Simulation summary

When Sr2SnO4 [#138] is calculated with HSE, the HSE06 Young's modulus is 148 GPa, the shear modulus G is 57.1 GPa, the bulk modulus calculated with the HSE06 hybrid functional is 121 GPa and the Poisson ratio ν of the polycrystalline aggregate is 0.297. In experiments on Sr2SnO4 (I4/mmm), the bulk modulus is 122 GPa (powder, synchrotron XRD in a diamond anvil cell).